Calculated properties

Zr₄CoBi in P2₁/m, #11 by r²SCAN → volume 22 Å³/atom
yttrium fluorosulfide (YSF) in P6₃mc, #186 by PBEsol → volume 19 Å³/atom; vs measured: YSF (P63/mmc): volume 19.88 Å³/atom (diffraction)
Fe₅Co₆In in Immm, #71 by MACE-MPA-0 (machine-learned potential) → volume 12 Å³/atom
Li₂HgSnTe₄ in I4̄2m, #121 by r²SCAN → volume 33 Å³/atom